Computed values

compound	symmetry	method	remark	formation energy per atom [eV atom⁻¹]	expt.
Hf2Co3Si	P63/mmc	optB86b-vdW	doubtful: it includes the strain energy of another functional's geometry	-0.66	-
HfZr4TiSi4	P4/m	r2SCAN	-	-0.90	-
Cs2TiF6	Fm-3m	r2SCAN	-	-3.54	-
LuBiO4	I41/a	r2SCAN	-	-2.17	-
Y4ScS7	Cm	r2SCAN	-	-2.36	-
LaNiIn4	Pmma	r2SCAN	-	-0.40	-
C28H32NiP2S2	P-1	r2SCAN+rVV10	-	-0.06	-
FePt4Ni4	I4/mmm	MACE-MPA-0 (machine-learned potential)	-	-0.14	-
BeGeN2	Pna21	r2SCAN	-	-0.76	-
PbCd2Se2Te	P3m1	PBEsol	-	-0.42	-
Sr2AuO3	C2/m	r2SCAN+rVV10	-	-2.15	-
Ca2PdGa3Al4	P-4m2	PET-OMat-S (machine-learned potential)	-	-0.44	-
AgCuZnSiS4	P21/c	HSE06	-	-0.64	-
Sc3Pd2Zn	P4/mmm	r2SCAN-L	doubtful: it includes the strain energy of another functional's geometry	-0.70	-
K2Se3	Immm	r2SCAN+rVV10	-	-0.91	-
Li2AlGaSe4	I-4	HSE06	-	-1.15	-
Cs2PdAuBr6	I4/mmm	r2SCAN+rVV10	-	-1.06	-
weissbergite (TlSbS2)	P-1	LDA	-	-0.33	-
Nb2Ga3	Fdd2	r2SCAN	-	-0.35	-
La2Pd6Si	Immm	r2SCAN	-	-0.88	-
Li3AgLu4Te8	P-3m1	PBEsol	-	-1.13	-
Zr2TaGe2	P4/mbm	PET-OMAD-S (machine-learned potential)	-	-0.79	-
FeAg8	I4/mmm	PET-OMat-S (machine-learned potential)	-	0.14	-
HfAl	P4/mmm	r2SCAN	-	-0.39	HfAl (Cmcm): formation enthalpy -79.79 kJ/mol (direct synthesis calorimetry)